Calculated properties

| formula | symmetry | case | functional | remark | calculated energy band gap [eV] | observed |
|---|---|---|---|---|---|---|
| monoclinic AsNa | P21/c | - | evGW0 | - | 1.6 | - |
| tetragonal Bi2Cs2SSc2 | I4/mmm | - | HSE06 | - | 0.0 | - |
| tetragonal As4Be2PbSn | I-4 | - | HSE06 | - | 0.5 | - |
| cubic GeNiV6 | Pm-3 | - | r2SCAN | - | 0.0 | - |
| LaIrPd | Imma | - | BEEF-vdW | - | 0.0 | - |
| orthorhombic CsMgPbRb | Ama2 | - | HSE06 | - | 0.2 | - |
| cubic AgCo7 | Fm-3m | using the Rh7Ag cell parameters | HSE06 | - | 0.0 | - |
| cubic plutonium dodecaboride | Fm-3m | +3% [001] uniaxial strain, lateral dimensions fixed | PBEsol+SOC | - | 0.0 | - |
| trigonal Hg2Tl7 | P-3m1 | - | r2SCAN | - | 0.0 | - |
| cubic GeMnRhTi | F-43m | (001)-plane biaxial strain: +1.6% | HSE06 | - | 0.9 | - |
| tetragonal In2O6Sr3 | I4/mmm | - | HSE06 | - | 2.2 | - |
| monoclinic S6Sc2Tl3U | C2/m | - | HSE06 | - | 0.9 | - |
| trigonal GeSn | P3m1 | at 4.5 gigapascals | r²SCAN-L | - | 0.0 | - |
| triclinic Fe3Ga3Si2 | P-1 | - | r2SCAN | - | 0.0 | - |
| trigonal lithium strontium orthosilicate | P3121 | - | HSE06 | - | 6.5 | - |
| trigonal Sn4Te5 | P-3m1 | - | HSE06 | - | 0.0 | - |
| orthorhombic BaCu2O4Sr | Amm2 | - | HSE06 | - | 3.1 | - |
| CaCo(SO4)2 | C2/m | - | HSE06 | - | 5.0 | - |
| orthorhombic Cu2S2SiTe | Imm2 | at 8 gigapascals | HSE06 | - | 1.6 | - |
| tetragonal As5PSr8 | I-4 | - | r²SCAN+rVV10 | - | 0.0 | - |
| orthorhombic CsKS | Pnma | - | TASK | - | 5.0 | - |
| trigonal Al12Au7Ca2 | P-3 | - | r2SCAN | - | 0.0 | - |
| rhombohedral As2HgK2Na2 | R-3m | - | HSE06 | - | 1.4 | - |
| trigonal C5HfNb2Si2 | P3m1 | - | LDA | - | 0.0 | - |
| M'-type yttrium orthotantalate | - | (010)-plane biaxial strain: -1.5% | EV93 | - | 4.3 | YTaO4 (P2/c): optical gap 5.1 eV (at an unstated temperature, from absorption and luminescence, on a powder) |
| triclinic O12Y4Zr3 | P-1 | - | r²SCAN0 | - | 7.0 | - |
| orthorhombic Ge6Mg5Pr4 | Cmc21 | - | r2SCAN | 4f levels left out | 0.0 | - |
| tetragonal AlMgNaS4Zn | I-4 | - | PBE0 | - | 4.8 | - |
| trigonal HfMoS6Sn | P3m1 | at 2 gigapascals | HISS | - | 0.0 | - |
| tetragonal BaNbO6RbZr | P4/nmm | - | HSE06 | - | 3.7 | - |
| monoclinic C5H4O2S3 | P21/c | - | HSE06 | - | 2.6 | - |
| orthorhombic Mg3S4Sr | Cmmm | - | mBJ | - | 3.5 | - |